Tables give the atomic electron affinity of gallium as 29 kJ/mol.

The measured atomic electron affinity of germanium is 119 kJ/mol.

For arsenic, the atomic electron affinity is 78 kJ/mol.

Selenium's atomic electron affinity is 195 kJ/mol.

Tables give the atomic electron affinity of bromine as 325 kJ/mol.

The atomic electron affinity of krypton is not positive, as its atom forms no stable anion.